Calculated properties

crystal, symmetry, case, functional, remark, result, experimental value
MnNi2Pd8, C2/m, -, r²SCAN + spin-orbit coupling, -, magnetic anisotropy constant K 0.25 MJ/m³; magnetic anisotropy energy (MAE) 0.083 meV per magnetic atom; anisotropy field B_a 0.99 T; κ (magnetic hardness) 0.88; theoretical limit of the magnetic energy product (BH)_max 82 kJ/m³; net spin magnetization 0.64 T, -
Sc5ZrRh6(010) surface, Cmmm, slab thickness = 6.7 Å, hybrid DFT (HSE06), -, calculated E_gap 0.0 eV, -
K2InSb, Pbcm, -, r²SCAN+rVV10, -, "lightness in the CIE L*a*b* color space 68; a* coordinate in CIELAB color space -2; CIELAB b* (+ yellow, − blue) -4; CIELAB chroma C* 5", -
FeNi, Pmma, -, DFT (r2SCAN), -, unscreened plasma frequency 6.81 eV; rms band velocity at the Fermi level 6.27 ×10⁵ m/s; ρλ 8.04 ×10⁻¹⁶ Ω m²; smallest intraband plasma frequency 6.32 eV; largest intraband plasma frequency 7.59 eV; ρλ product along the best axis 5.58 ×10⁻¹⁶ Ω m², -
GdInO3, Pnma, at 300 K, DFT (r2SCAN), -, ω at 50% κ_ph accumulation (100 nm grains) 89 cm-1; ω at 90% κ_ph accumulation (100 nm grains) 436 cm-1, -
Ba4Si3GeO12, P1, -, DFT (r2SCAN), -, isotropic aggregate V_P 4.666 km s⁻¹; transverse acoustic velocity v_T in polycrystalline form 2.552 km s⁻¹; θ_D from elastic constants 333.9 K, -
VRh/6H-SiC(0001) Schottky contact, -, -, DFT (r2SCAN), -, interfacial energy σ 0.92 J m⁻², -
Sc3Hf4N8, C2/m, -, DFT (r2SCAN), -, Hf–N nearest-neighbor distance 2.15 Å; Sc–N nearest-neighbor distance 2.23 Å, -
MgSc2S3, Pnma, -, DFT (r2SCAN), -, EFG V_zz (Mg) 0.08 ×10²¹ V/m²; EFG asymmetry (Mg) 0.81; unsigned quadrupole coupling constant (QCC) of Mg 0.363 MHz; frequency of the uppermost Mg NQR line 0.099 MHz, -
TiSnO4, Cmmm, Pd replacing Ti, "r²SCAN, against HSE06's band edges", -, "donor depth below E_c 2.79 eV; acceptor charge transition level referenced to the VBM 2.43 eV; ionization energy of the deepest defect level, measured from the nearer band edge 0.98 eV", -
Y2Te3, R-3m, Mg replacing Y, hybrid DFT (HSE06), -, (0/-) defect level above the top of the valence band 0.05 eV; (0/-) defect level below the bottom of the conduction band 1.46 eV, -
Sc4SiSb, P21/m, -, DFT (r2SCAN), -, number of electrons outside the atoms per formula unit 0.30, -
LaAu3Sc4O12, Im-3, p-type carriers, r²SCAN + spin-orbit coupling, -, maximum PF/τ at 300 K 27 ×10¹⁰ W/(m K² s); maximum PF/τ at 600 K 28 ×10¹⁰ W/(m K² s); maximum PF/τ at 900 K 26 ×10¹⁰ W/(m K² s), -
pseudowollastonite (CaSiO3), C2/c, "Ca vacancy, site 4a at 0 0 0, in the growth that favours it most", r²SCAN with HSE06 band edges, further charges may be stable, defect formation energy at mid-gap 1.65 eV, -
Ba2Ag3ZnSn4, P-4m2, -, DFT (r2SCAN), -, mean atoms-in-molecules (AIM) basin volume for Ba 27.9 Å^3; mean atoms-in-molecules (AIM) basin volume for Ag 24.5 Å^3; mean atoms-in-molecules (AIM) basin volume for Zn 19.8 Å^3; mean atoms-in-molecules (AIM) basin volume for Sn 29.0 Å^3, -
Ti4AuInN2, P-6m2, -, DFT (r2SCAN), -, volume-normalised absorption cross-section of a small spherical particle in water over 400–700 nm 15 μm²/μm³; volume-normalised absorption cross-section of a small spherical particle in water over 700–1350 nm 4.6 μm²/μm³, -
C8H8N2Br2, C2/m, -, r²SCAN+rVV10, -, energy separation ΔE to the next valence band 0.02 eV, -
Ti3Ir, Immm, -, DFT (r2SCAN), -, calculated band gap with SOC 0.00 eV, "Ti3Ir (Pm-3n): band gap 0 eV (a metal, no gap)"
ScZrAu2, Pm, -, DFT (r2SCAN), -, mean atoms-in-molecules (AIM) basin volume for Sc 11.1 Å^3; mean atoms-in-molecules (AIM) basin volume for Zr 14.7 Å^3; mean atoms-in-molecules (AIM) basin volume for Au 27.5 Å^3, -
Ta2PtSe2S4, C2/m, -, r²SCAN+rVV10, -, calculated band gap with SOC 0.00 eV, -
C7H7ClCuN, P21/c, -, r²SCAN+rVV10, -, calculated E_gap 2.3 eV, -
TiOBr, Pmmn, at T = 600 K, r²SCAN+U+rVV10, -, ω at 50% κ_ph accumulation (100 nm grains) 110 cm-1; ω at 90% κ_ph accumulation (100 nm grains) 544 cm-1, -
CsTaB2O6, Pmn21, -, DFT (r2SCAN), -, elastic constant C11 181 GPa; elastic constant C12 55.0 GPa; elastic constant C13 54.8 GPa; elastic constant C22 135 GPa; elastic constant C23 51.5 GPa; elastic constant C33 135 GPa, -
CsB5O6(OH)4·2H2O, C2/c, -, r²SCAN+rVV10, -, O 2p PDOS per atom integrated over occupied states 4.9; centre of gravity of the occupied O 2p states with respect to the top of the valence band -2.74 eV, -
Fe2CoSi, Immm, -, DFT (r2SCAN), -, real part ε_1 of the complex permittivity for 633 nm light 0.32; imaginary part of the dielectric function at 633 nm 17, -
Fe4O(PO4)2, P21/c, -, r²SCAN+U, -, P–O nearest-neighbor distance 1.52 Å; Fe–O nearest-neighbor distance 1.93 Å, -
Cu2MgSiSe2S2, Pmn21, "temperature: 600, bands: hse06, carriers: electrons, doping: 19", "AMSET without the carriers' screening of phonons (r²SCAN's bands fitted to HSE06's, with spin-orbit coupling)", -, AMSET electron drift mobility at T = 600 K 108 cm² V⁻¹ s⁻¹; second-best-axis μ_n at 600 K computed with AMSET 112 cm² V⁻¹ s⁻¹; fraction of electron scattering due to polar phonons in the pure crystal at 600 K 92 %; inverse electron lifetime due to polar phonons in the impurity-free crystal at 600 K 56.0 per ps; AMSET-calculated mobility at 600 K for an electron concentration of 10¹⁹ cm⁻³ 70 cm² V⁻¹ s⁻¹; AMSET n-type conductivity at 600 K for n = 10¹⁹ cm⁻³ 112 S/cm, -
CsTlMgBr6, P312, -, r²SCAN+rVV10, -, effective mass of electrons in the (001) plane 1.0 mₑ; conduction-band effective mass along c 1.4 mₑ, -
Au2PdCuIn2, P-4m2, -, SevenNet-l3i5 (machine-learned potential), -, cell volume per atom 21 A^3/atom, -
Li7TaO6, R3, -, DFT (r2SCAN), -, static dielectric constant ε_0 12, -
Li3NdHo2Se6, C2/m, -, r²SCAN shifted to the HSE06 gap, -, long-wavelength limit of the optical refractive index n_∞ 2.47; electronic contribution to the dielectric constant 6.12; refractive index at a wavelength of 589 nm 2.65; Δn(λ → ∞) 0.112; 589 nm birefringence 0.152; absorption threshold for vertical transitions at α = 1 μm⁻¹ 3.39 eV, -
Ge in place of Si at the interface of Al(001) on Si(001), -, 1.69×10¹⁴ per cm², DFT (r2SCAN), an idealized interface; this method failed its lab check, Schottky barrier height change for electrons relative to the clean interface -0.01 eV, -